According to r²SCAN, the (11-20) surface of Y3Mg3RhCuZn in P-6 (ending in 2 Mg over RhCuZn) has a work function of 3.47 eV.
At the r²SCAN level, the (10-1) surface of monoclinic MoZr<sub>5</sub> in No. 12 shows a work function of 3.00 eV.
According to PBEsol, the (11-20) surface of rhombohedral Re<sub>2</sub>WTi in No. 166 has a work function of 4.87 eV.
At the PBEsol level, the (110) surface of orthorhombic Ag<sub>2</sub>Au<sub>3</sub>Ba<sub>3</sub> in No. 63 (8.8 Å film) shows a work function of 2.50 eV.
According to r2SCAN+rVV10, the (0001) surface of CsZr4N5 in R-3m has a work function of 2.27 eV.
According to r²SCAN, the (110) surface of orthorhombic CoSmSi<sub>2</sub> in No. 63 (Sm-terminated, with Si beneath) has a work function of 3.16 eV.
According to r²SCAN, the (10-10) surface of hexagonal WSi2 in P6222 (ending in 2 Si over Si) has a work function of 4.78 eV. When WSi2 (I4/mmm) is measured, the work function is 4.7 eV (approximate mid-value of reported values).
At the r²SCAN level, the (111) surface of La6Mg23Sb in Fm-3m (ending in Mg over 4 Mg) shows a work function of 3.67 eV.
According to r2SCAN+rVV10, the (11-20) surface of rhombohedral CrCsSe<sub>2</sub> in No. 166 (3.9 Å film) has a work function of 3.35 eV.
According to r²SCAN, the (10-11) surface of rhombohedral Al<sub>8</sub>ScY<sub>3</sub> in No. 160 (terminated by half a layer of Al, with Y, 3 Al, Y, Al and Sc beneath) has a work function of 3.58 eV.
According to HSE06, the (101) surface of Ta4FePt in P4/mcc (5.9 Å film) has a work function of 4.26 eV.
According to r²SCAN, the (01-14) surface of La3ZnGa2 in P-3m1 has a work function of 2.90 eV.
At the r2SCAN+rVV10 level, the (112) surface of tetragonal Ir<sub>2</sub>LaAs<sub>2</sub> in No. 129 shows a work function of 4.11 eV.
According to r²SCAN, the (010) surface of orthorhombic NiCuMg<sub>2</sub>Ge<sub>2</sub> in No. 72 (6.2 Å film) has a work function of 3.61 eV.
According to r²SCAN, the (21-30) surface of hexagonal NbBaS<sub>3</sub> in No. 194 has a work function of 3.94 eV.
At the r²SCAN level, the (010) surface of monoclinic Ag<sub>3</sub>Au in No. 12 (4.3 Å film) (remark: doubtful) shows a work function of 4.51 eV.
At the r²SCAN level, the (11-20) surface of rhombohedral ordered LiIn<sub>0.5</sub>Al<sub>0.5</sub> in No. 166 shows a work function of 4.05 eV.
According to r²SCAN, the (112) surface of FePd5As in P4/mmm has a work function of 4.91 eV.
According to r²SCAN, the (001) surface of monoclinic Ga<sub>4</sub>Cu<sub>2</sub>Sr<sub>3</sub> in No. 12 (Ga-terminated, with Sr beneath) has a work function of 3.61 eV.
According to r²SCAN, the (100) surface of thiospinel nickel cobalt sulfide (terminated by 2 S, with 2 Co beneath) has a work function of 5.57 eV.
At the r²SCAN level, the (20-21) surface of CaCu5-type lanthanum pentanickel in No. 191 shows a work function of 3.70 eV. Measurements on LaNi5 (phase not stated) find a work function of 3.47 eV (1200 to 1450 K, thermionic, at maximum emission current, thermionic emission).
According to r²SCAN, the (211) surface of Nb (niobium) (terminated by half a layer of Nb, with Nb beneath) has a work function of 4.11 eV. Experiment gives it a work function of 4.45 eV ((211) face).
At the r2SCAN+D3(BJ) level, a 2D sheet of monoclinic ordered HfSe<sub>0.5</sub>Te<sub>1.5</sub> in No. 6 (3 layers) shows a work function of 4.89 eV.
At the r²SCAN level, the (105) surface of tetragonal Cu<sub>2</sub>Bi<sub>2</sub>YO<sub>4</sub>Se<sub>2</sub> in No. 139 (O-terminated, with Cu, O and Se beneath) shows a work function of 4.93 eV.